Calculated properties

* Zr3AuO (#63): r2SCAN EFG tensor eigenvalue Vzz for O -0.74 ×10²¹ V/m², abs(CQ) for O 0.456 MHz, highest ν_NQR(O) 0.136 MHz
* LaYGe3 (#63): r2SCAN average Bader charge of La 1.44 e, average Bader charge of Y 1.58 e, average Bader charge of Ge -1.01 e
* CsLiSi2 (Fd-3m): r2SCAN volume 30.4 A^3/atom
* AgGaS2 (R3m): RPA@r2SCAN energy relative to the P3m1 phase 29.52 meV/atom
* C6H16Cl4CoN2 (#15): r2SCAN+rVV10 volume 10.4 A^3/atom; vs observed: volume 10.96 Å³/atom (293 K, diffraction)
* hexagonal praseodymium(III) oxide, (01-11) surface plane: the study of adsorption in HSE06 (starting from r2SCAN's structures) hydrogen adsorption energy calculated with the HSE06 hybrid functional 0.90 eV
* TiSiC2 (#115): PBEsol C13 138.7 GPa, C33 301.3 GPa, C44 47.24 GPa, isotropic Poisson ratio (VRH) 0.363
* P4_2/nmc HfO2(001)/P-43m Cu3TaSe4(100) heterostructure: r2SCAN+rVV10 with HSE06 band edges valence-band offset (film minus the substrate) -4.23 eV
* CoNiCuGa2 (#156): PET-OMat-S (machine-learned potential) lowest ω_opt(Γ) (< 0 if imaginary) 95.22 1/cm
* half-Heusler NbRuSb: r2SCAN ΔEf -0.53 eV per atom
* Cd2Sb2O7 (Fd-3m): r2SCAN number of electrons in occupied 4d states per Cd atom 10, centroid of the occupied Cd 4d PDOS (E_VBM = 0) -6.07 eV, number of electrons in occupied 5s states per Sb atom 0.6, centroid of the occupied Sb 5s PDOS (E_VBM = 0) -8.99 eV, number of electrons in occupied 5p states per Sb atom 1.1, centroid of the occupied Sb 5p PDOS (E_VBM = 0) -5.49 eV
* Mg2ZnAs2 (#156): r2SCAN (remark: signs depend on the cell's orientation) d33 (SHG) 28.7 pm/V, d22 (SHG) 10.8 pm/V, d31 (SHG) 2.64 pm/V
* CeNiNpO6 (P-31c): r2SCAN+U number of electrons in occupied 5d states per Ce atom 1.3, centroid of the occupied Ce 5d PDOS (E_VBM = 0) -3.07 eV, number of electrons in occupied 4f states per Ce atom 0.8, centroid of the occupied Ce 4f PDOS (E_VBM = 0) -1.54 eV, number of electrons in occupied 3d states per Ni atom 8.2, centroid of the occupied Ni 3d PDOS (E_VBM = 0) -2.61 eV
* HfNiPtCu (#119): r2SCAN product of resistivity and electron mean free path along the least favourable axis 17.3 ×10⁻¹⁶ Ω m²
* LaPdGeO (#129): r2SCAN ΔEf -2.00 eV per atom
* BaAuP (#63): r2SCAN+rVV10 ratio of absorption cross-section to particle volume for a small sphere suspended in water at wavelengths of 400 to 700 nm 9.6 μm²/μm³, ratio of absorption cross-section to particle volume for a small sphere suspended in water at wavelengths of 700 to 1350 nm 2.8 μm²/μm³